{"formula": "Ag₂HgSnTe₂S₂", "sg": "C2", "case": "F dopant on a Te site, in the growth limit that most favours this defect", "xc": "r²SCAN+rVV10 with HSE06 band edges", "formation energy at the VBM for charge state +1 [eV]": 0.54, "formation energy at the VBM for charge state 0 [eV]": 1.19, "formation energy at the VBM for charge state -1 [eV]": 2.27}
{"formula": "Co₃O₂F₄", "sg": "P2₁/c", "xc": "r²SCAN+U", "largest atomic magnetic moment [Bohr magnetons]": 2.80, "μ_0M_s [T]": 0.00, "min(E_non-FM) − E_FM [meV per magnetic atom]": -155}
{"formula": "Sc₃AsO₇", "sg": "C222₁", "xc": "r2SCAN", "NN As–O separation [angstrom]": 1.78, "NN Sc–O separation [angstrom]": 2.03}
{"formula": "ZnSc₂O", "sg": "R-3m", "xc": "PBEsol", "lowest zone-centre optic mode frequency (negative when imaginary) [cm^-1]": 132.9}
{"formula": "NiS(11-20) grown on Li₂Te(111)", "xc": "r²SCAN+rVV10", "minimum interfacial distance [angstrom]": 2.43, "interface dipole potential [eV]": 1.04}
{"formula": "Y₂S(0 0 1) surface", "sg": "P4/nmm", "xc": "r2SCAN", "workfunction [eV]": 2.96}
{"formula": "Co₈O₂(TeO₆)(AsO₄)₂", "sg": "P2₁/c", "xc": "r²SCAN+U", "total magnetic moment per atom [μ_B/atom]": 0.00}
{"formula": "10H-ZnS", "sg": "P63mc", "xc": "r2SCAN", "energy above the convex hull [meV atom⁻¹]": 0.0, "cohesive energy of the solid [eV atom⁻¹]": 3.19, "D_calc [g/cm^3]": 4.13, "observed": "ZnS (phase not stated): cohesive energy = 615.51 kJ/mol, or 3.1897 eV per atom (enthalpy of atomisation at 298.15 K), density = 4.09 g/cm³ (298 K, CVD)"}
{"formula": "MnPd4PtAs", "sg": "P4/mmm", "xc": "r2SCAN", "DOS at E_F with SOC [per eV per atom]": 0.28}
{"formula": "CdZnSe2", "sg": "I-42d", "xc": "HSE06", "calculated lowest direct bandgap [eV]": 1.90, "calculated E_gap with SO coupling [eV]": 1.77, "observed": "CdZnSe2 (alloy, F-43m): band gap = 2.1 eV (experimental value quoted from Adachi's 2009 compilation)"}
{"formula": "Ag2CdSnTe3S", "sg": "Cm", "xc": "HSE06", "aa component of the lattice thermal conductivity tensor at 300 K (phonon Boltzmann equation, DFT-HSE06) [W/(m·K)]": 1.34, "lattice thermal conductivity κ_b at 300 K from HSE06 BTE calculations [W/(m·K)]": 1.26, "HSE06 κ_ph(300 K) along the crystallographic c axis from the Peierls–Boltzmann equation [W/(m·K)]": 1.21, "MFP below which phonons contribute 50% of κ_lat at 300 K (HSE06, BTE) [nm]": 84.2, "Tr(κ_L)/3 of the isotope-pure crystal at 300 K from the phonon Boltzmann equation with HSE06 [W/(m·K)]": 1.24, "4ph share of the total scattering rate of heat-carrying phonons at 300 K (HSE06 phonon BTE) [%]": 21.1}
{"formula": "Y₅Se", "sg": "Cm", "xc": "r2SCAN", "DOS at E_F [per eV per atom]": 0.64}
{"formula": "CdS₀.₃₁₂₅Se₀.₆₂₅Te₀.₀₆₂₅/ZnTe, (001) orientation, at the in-plane lattice constant of GaSb", "xc": "HSE06 + SOC", "barrier height for electrons going from the first layer to the second layer [eV]": 1.315, "barrier height for holes going from the first layer to the second layer [eV]": -0.783, "calculated energy gap of the first layer [eV]": 1.427, "calculated energy gap of the second layer [eV]": 1.959}
{"formula": "La3Co4Al4", "sg": "I-43m", "xc": "r2SCAN", "D_calc [g/cm^3]": 5.94}
{"formula": "Y₅Nb₂O₁₂", "sg": "C2/m", "xc": "r2SCAN", "V/N [A^3/atom]": 13.4}
{"formula": "RhTaO₄", "sg": "P2/c", "xc": "r²SCAN shifted to the HSE06 gap", "calculated blueshift of the absorption onset from the bandgap [eV]": 0.54, "direct absorption onset at α = 10 μm⁻¹ [eV]": 3.09, "direct-transition absorption coefficient α(589 nm) [per μm]": 0.00, "ideal solar cell efficiency η (thickness L = 0.5 μm, direct absorption) [%]": 5.5}